r²SCAN gives ScHfPt4In2 (P-6m2) a mean imaginary part of the interband dielectric function from 800 to 2500 nm of 23. r²SCAN+rVV10 with HSE06 band edges predicts that a film of GaN(11-20) (P63mc) on Si3N4(10-10) (P31c) has a hole barrier from the film into the substrate of -0.474 eV and an electron barrier from the substrate into the film of -3.42 eV. Experimentally, the interface of GaN with Si3N4 (amorphous) has a conduction band offset of 2.3 eV (Si3N4's edge is the higher, approximate, nominal SiN, LPCVD film). Experimentally, the interface of Si3N4 with GaN has a valence band offset of 0.5 eV (Si3N4's edge is the higher). r²SCAN+rVV10 gives C12H14Fe2N4O4S2 (P-1) a C–H nearest-neighbor distance of 1.08 angstrom, a C–O nearest-neighbor distance of 1.15 angstrom, an O–N nearest-neighbor distance of 1.16 angstrom, a C–N nearest-neighbor distance of 1.17 angstrom, a Fe–N nearest-neighbor distance of 1.62 angstrom and a Fe–C nearest-neighbor distance of 1.76 angstrom. r²SCAN gives SnGe3O8 (C2/m) a mean atomic volume of 10.0 Å³/atom. r²SCAN predicts that rhombohedral LaCuO3 (for T = 300 K) has a median mean free path (MFP) of heat-conducting phonons of 2.7 nm, a median heat-carrier speed of 2.6 km s⁻¹ and a median lifetime of heat-carrying phonons of 1.4 ps. r²SCAN+SOC predicts that Cu2MgSnSe4 (I-4) (remark: The undoped crystal's own electrons and holes change the coefficient by 10 μV/K or more up to 10¹⁸ per cm³ at 300 K, up to 10¹⁹ at 600 K and up to 10²⁰ at 900 K, and the second set's often at heavier doping and lower temperature too. Those values, of which some even have their sign reversed, hang on the gap, and on giving electrons and holes the same relaxation time. r2SCAN usually makes a gap too narrow. HSE06 gives these bands a gap of 0.93 eV) has a Seebeck coefficient S (undoped, DOS scattering, 300 K) of -353 μV/K, a Seebeck coefficient S (undoped, DOS scattering, 600 K) of -159 μV/K and a Seebeck coefficient S (undoped, DOS scattering, 900 K) of -103 μV/K. HSE predicts that Cs2PoF6 (P-3m1) has a computed min. direct gap of 6.09 eV, a computed fundamental gap including spin–orbit effects of 4.87 eV and a computed lowest direct energy gap with spin–orbit effects of 4.93 eV. HSE gives a (110)-oriented Cu2MoO4 surface (Fddd, no. 70) (O-terminated, with Cu2MoO2 beneath, from the bulk band edges) a surface IP of 6.59 eV. r²SCAN predicts that Fr2KPbF6 (Fm-3m, no. 225) has an energy above the ground-state hull of 16 meV atom⁻¹, a mass density of 6.07 g/cc and a ΔH_f (incl. SOC) of -2.660 eV/atom. r²SCAN+D3(BJ)+SOC predicts that Ti-site vanadium in L12 TiIr3 (1 of 8 replaced) has a substitutional energy of 0.91 eV. r²SCAN gives AgZn2F5 (Cmcm, no. 63) a bulk modulus −V(∂P/∂V) of 66.7 GPa. r²SCAN predicts that La3Y3Au4 (Amm2, no. 38) (remark: elastically unstable) has a mass density of 8.88 g/cc. HSE gives CaInSb (I4/mmm, no. 139) a computed energy band gap of 0.00 eV. r²SCAN predicts that the (100) surface of UPd5Al2 (I4/mmm) has a work function φ of 4.16 eV. r²SCAN gives a-FeGe (atomic ratio Fe:Ge = 65:35) (remark: a learned potential made the glass) a harmonic specific heat at 500 K of 0.394 J g⁻¹ K⁻¹ and a harmonic specific heat at 600 K of 0.397 J g⁻¹ K⁻¹. r²SCAN gives CaZn2Ge2 (C2/m, no. 12) (at the lattice parameters of SrZn2Ge2) (remark: doubtful) an intraband plasma frequency ω_p (isotropic average) of 1.655 eV. MACE-MPA-0 (machine-learned potential) gives Mg4Ta2O9 (P-3, no. 147) (remark: doubtful) a mean atomic volume of 11.6 Å³/atom. Experimentally, Mg4Ta2O9 (P-3c1) has a volume of 10.82 Å³/atom (diffraction). r²SCAN predicts that Y3Mg2CrS8 (R-3m, no. 166) has an energy above the ground-state hull of 60 meV atom⁻¹, a cohesive energy of 4.97 eV/atom and a mass density of 3.19 g/cc. Boltzmann equation in r²SCAN+rVV10 gives ZnGa2GeP4 (I-42m) (temperature: 300) an isotropically averaged lattice contribution to the thermal conductivity at 300 K (vdW-corrected r2SCAN) of 59.4 W/(m·K), a smallest principal value of the lattice thermal conductivity tensor at 300 K from the Boltzmann transport equation with r²SCAN of 59.31 W/(m·K), a max/min LTC anisotropy at 300 K (DFT-r2SCAN + BTE) of 1.01, a mean relative phonon linewidth at 300 K (BTE, r2SCAN) of 0.57 % and a coherence fraction κ_C/(κ_P + κ_C) at 300 K from r2SCAN BTE calculations of 0.31 %. HSE predicts that CaTiF5 (C2/c) has a computed energy band gap of 3.33 eV. r²SCAN gives TiIrO4 (Cmmm, no. 65) a bulk elastic modulus of 264 GPa. r²SCAN+rVV10 predicts that the Co2Al9(101) (P21/c)/ScB2(0001) (P6/mmm) interface has an interface separation energy of 4.19 J m⁻², a shortest film–substrate distance of 2.09 angstrom and a contact potential difference Φ(film) − Φ(substrate) of -1.46 eV. r²SCAN+rVV10 gives Li6Cd5SnSb4 (I-4, no. 82) a mass density of 5.39 g/cc, an energy above the convex hull of competing phases of 65 meV atom⁻¹, a cohesive energy of 2.31 eV/atom and a DOS at the Fermi level of 0.15 per eV per atom. B3LYP gives ZrI3 (Pmmn, no. 59) (remark: it relaxed far from the starting structure) a mean atomic volume of 111.4 Å³/atom. In experiments on ZrI3 (P63/mcm), the volume is 37.78 Å³/atom (diffraction).